Simulation summary

We ran DFT-HSE06 on CeAgH2Br8 [P-1] and found that its highest Ag on-site moment magnitude within atom-centered spheres is 0.30 μB and its highest Br on-site moment magnitude within atom-centered spheres is 0.13 μB.

When NaNO₃ (sodium nitrate) [Pmmn] is calculated with DFT-r2SCAN, the volume per atom is 11.5 Å³/atom. As measured, NaNO3 (R-3c) has a volume of 12.48 Å³/atom (293 K, diffraction).

We ran DFT-r2SCAN on Ge₂Hg₂Sr [I4/mmm] (constrained to the SrHg₂In₂ lattice) and found that its mean NN distance is 3.024 Å and its mean Ge-site bond distance (CN = 8) is 3.067 Å.

When SrLuCuTe3 [Cmcm] is calculated with r2SCAN+rVV10, the formation energy from the elements is -1.36 eV/atom.

When Sr-åkermanite (strontium magnesium disilicate) [P4̄2₁m] is calculated with DFT-r2SCAN, the magnitude of the Mg quadrupole coupling constant is 6.64 MHz, the highest pure quadrupole resonance frequency of magnesium is 1.99 MHz, the Vzz at the Si nucleus is 3.65 ×10²¹ V/m² and the (Vxx − Vyy)/Vzz at the Si site is 0.69.

When Cr8Fe [I4/mmm] is calculated with DFT-r2SCAN, the shortest Cr–Cr distance is 2.53 Å and the nearest-neighbour Cr–Fe distance is 2.53 Å.

When NH4Fe(SO4)2·2H2O [P1] is calculated with r2SCAN+U+rVV10, the effective density of states in the valence band at 300 K is 4e+20 cm⁻³, the energy separation to the next valence band of the same spin is 0.16 eV and the separation of the valence-band edges of the two spin channels is 0.19 eV.

When CsGdS₄ [P4/nbm] is calculated with r2SCAN+rVV10, the Vzz at the Cs nucleus is -12.8 ×10²¹ V/m², the (Vxx − Vyy)/Vzz at the Cs site is 0.00, the magnitude of the Cs quadrupole coupling constant is 1.06 MHz, the highest pure quadrupole resonance frequency of cesium is 0.228 MHz, the Vzz at the Gd nucleus is 3.77 ×10²¹ V/m² and the (Vxx − Vyy)/Vzz at the Gd site is 0.00.

When monoclinic PaOBr₃(001)/monoclinic ZnAs₂(010) is calculated with r2SCAN+rVV10, the W_sep is 0.307 J m-2, the shortest interatomic distance across the interface is 2.83 Å and the interface dipole Δ is 0.225 eV.

When C₄H₄N₆O₂ [P2₁/c] is calculated with r2SCAN with spin–orbit coupling, the spin-orbit-induced spin splitting in the valence band is 0.00 meV, the valence-band spin-splitting constant is 0.00 eV Å, the conduction-electron spin splitting is 0.00 meV and the linear spin-splitting coefficient of the conduction band is 0.00 eV Å.

We ran DFT-HSE06 on kesterite Ag₂CdS₄Sn and found that its computed smallest direct band-gap energy Eg,dir is 1.54 eV, its computed energy gap including spin-orbit interaction is 1.53 eV, its ρ_calc is 4.80 g/cc and its energy relative to competing phases is -22 meV atom⁻¹. Measurements on Ag2CdS4Sn (orthorhombic) find a density of 4.9521 g/cm³ (X-ray density).

We ran DFT-r2SCAN on Ge₂Sc₃Zn₄ [P6̄2m] and found that its average Bader volume of Sc is 11.8 Å3, its average Bader volume of Zn is 16.9 Å3 and its average Bader volume of Ge is 24.4 Å3.

When GeMnNi₄ [C2/m] is calculated with DFT-r2SCAN, the Mn 3d projected DOS at the Fermi level (states/eV per Mn atom) is 0.28, the Ni 3d projected DOS at the Fermi level (states/eV per Ni atom) is 0.50, the Ge 4s projected DOS at the Fermi level (states/eV per Ge atom) is 0.036 and the Ge 4p projected DOS at the Fermi level (states/eV per Ge atom) is 0.23.

When C₂InMn₄Zn [P6̄m2] is calculated with DFT-r2SCAN, the DOS(EF) is 0.28 per eV per atom.

We ran DFT-r2SCAN on Ba₂In₃Pd₄Zn [P4̄m2] and found that its interband part of Im ε(ω) at a photon energy of 0.5 eV is 56, its interband part of Im ε(ω) at a photon energy of 0.75 eV is 37, its interband part of Im ε(ω) at a photon energy of 1 eV is 36, its interband part of Im ε(ω) at a photon energy of 1.25 eV is 26, its interband part of Im ε(ω) at a photon energy of 1.5 eV is 19 and its interband part of Im ε(ω) at a photon energy of 2 eV is 10.

When ullmannite-type BiIrS (210) (Ir-terminated, with Bi₂S₂ beneath) is calculated with DFT-r2SCAN, the computed surface band gap is 0.57 eV.

We ran r2SCAN+rVV10 on InSe₃Y₄ [Cmmm] and found that its reflectivity (450 nm) is 37 %, its reflectivity (550 nm) is 39 %, its reflectivity (633 nm) is 42 % and its reflectivity (650 nm) is 42 %.

When Ag3NpO4 [Fmmm] is calculated with LDA+U (remark: doubtful: so small a gap may close between the k-points), the computed electronic band gap is 0.06 eV.

When a vacant Ag site (Va_Ag) in AgP₂ScSe₆ [P3̄1c] (at the chemical potential limit most favorable to the defect) is calculated with r2SCAN+rVV10 with HSE06 band edges (remark: From another starting structure this defect rearranged the whole cell, so a lower form exists, its energies are upper limits, and its levels may be wrong), the formation energy with the Fermi level at midgap is -0.65 eV.

We ran r2SCAN with spin–orbit coupling on p-type conduction in BaOSeZn [Cmcm] and found that its highest power factor normalised by the relaxation time at 300 K is 4.4 ×10¹⁰ W/(m K² s), its highest power factor normalised by the relaxation time at 600 K is 12 ×10¹⁰ W/(m K² s) and its highest power factor normalised by the relaxation time at 900 K is 21 ×10¹⁰ W/(m K² s).

We ran DFT-r2SCAN on the amorphous Al₂O₃/largely disordered CrY interface (remark: a learned potential made the glass; this method failed its lab check) and found that its metal gate effective work function is 3.247 eV.

When InO₆SbSr₂ [Fm3̄m] is calculated with DFT-r2SCAN, the Sb 5p electron count per atom (filled states) is 1.0, the occupied Sb 5p band centre relative to the VBM is -4.42 eV, the O 2p electron count per atom (filled states) is 5.2 and the occupied O 2p band centre relative to the VBM is -1.89 eV.

We ran HSE06 with spin–orbit coupling on electrons in YInSeS [P-6m2] and found that its highest power factor normalised by the relaxation time at 300 K is 13 ×10¹⁰ W/(m K² s), its highest power factor normalised by the relaxation time at 600 K is 28 ×10¹⁰ W/(m K² s) and its highest power factor normalised by the relaxation time at 900 K is 43 ×10¹⁰ W/(m K² s).

We ran DFT-r2SCAN on Be₃N₄W [P4̄3m] and found that its modulus of rigidity (G) is 119 GPa and its Young modulus is 297 GPa.

We ran DFT-r2SCAN on BaHf₄N₆ [Cmcm] and found that its energy above the convex hull is 16 meV atom⁻¹, its cohesive energy of the solid is 6.86 eV/atom, its ρ_calc is 10.42 g/cc and its E_form (SOC) is -1.746 eV/atom.

When F₅PuRb [P1̄] is calculated with r2SCAN+U, the nearest-neighbour Pu–F distance is 2.15 Å and the nearest-neighbour Rb–F distance is 2.82 Å.

We ran Meep, on r2SCAN on Al₃MnTa₂ [P6₃/mmc] and found that its extinction ratio of the wire grid at 248 nm is 30.0 dB and its wire-grid polarizer transmittance at 248 nm is 45 %.

When NpO₈P₂Rb₂ [P3̄] is calculated with r2SCAN+U, the average Bader volume of Rb is 26.8 Å3, the average Bader volume of Np is 16.8 Å3, the average Bader volume of P is 2.8 Å3 and the average Bader volume of O is 17.6 Å3.

We ran DFT-r2SCAN on F₇SrTa (101̄) [P2₁/m] (F-terminated, with 2 F, F, Ta, Sr and 2 F beneath) and found that its specific surface energy is 0.39 J m-2.

We ran r2SCAN+U on O₈P₂Rb₂U [P3̄] and found that its magnetic polarization J is 0.097 T.

When PtRu₂W [P4/mmm] is calculated with DFT-r2SCAN, the e-ph resistivity at 300 K (I ∥ ab) is 10.40 μΩ cm, the phonon resistivity ρph parallel to c at T = 300 K is 12.19 μΩ cm, the EPC constant λ is 0.322 and the electronic mean free path ℓ at 300 K is 12.19 nm.

We ran r2SCAN with spin–orbit coupling on electrons in Ag2CdGeTeSe3 [Cm] (remark: The undoped crystal's own electrons and holes change the coefficient by 10 μV/K or more up to 10¹⁸ per cm³ at 600 K and up to 10¹⁹ at 900 K, and the second set's often at heavier doping and lower temperature too. Those values hang on the gap, and on giving electrons and holes the same relaxation time. r2SCAN usually makes a gap too narrow. HSE06 gives these bands a gap of 0.65 eV) and found that its highest power factor normalised by the relaxation time at 600 K with a Seebeck coefficient of magnitude no less than 100 microvolts per K is 2.5 ×10¹⁰ W/(m K² s) and its highest power factor normalised by the relaxation time at 900 K with a Seebeck coefficient of magnitude no less than 100 microvolts per K is 10 ×10¹⁰ W/(m K² s).